- PdSn2 (space group Fm-3m): DFT-r2SCAN volume 22.7 Å³/atom [measured: PdSn2 (I41/acd): volume = 21.37 Å³/atom (diffraction)]
- NaLa₂GaS₅ (space group No. 36): DFT-r2SCAN volume 22.6 Å³/atom
- LaCuGa2 (space group Cmmm): DFT-r2SCAN volume 20.4 Å³/atom
- MgHf4TiNi6 (space group Imm2), -0.5% biaxial strain in the (001) plane: DFT-r2SCAN volume 15.1 Å³/atom
- Ca2MnInO5 (space group P21): r²SCAN+U volume 12.6 Å³/atom
- MnFe₂Ni (space group No. 166): HSE03 volume 13.2 Å³/atom
- Cr₃GaC₂ (space group No. 194): PET-OMat-S (machine-learned potential) volume 10.4 Å³/atom
- palmierite-type Ba₃Nb₂O₈ (space group No. 166): r²SCAN+rVV10 volume 17.1 Å³/atom [measured: volume = 17.29 Å³/atom (diffraction)]
- Sr₀.₅Ba₁.₅CuO₃ (space group No. 71), randomly mixed alloy: DFT-r2SCAN volume 16.4 Å³/atom
- TiVCo2 (space group P4/mmm): DFT-r2SCAN volume 12.7 Å³/atom
- Zn₂PI (space group No. 122): r²SCAN+rVV10 volume 25.2 Å³/atom
- Ni4VO4(PO4)F2 (space group P21/c): r²SCAN+U volume 11.1 Å³/atom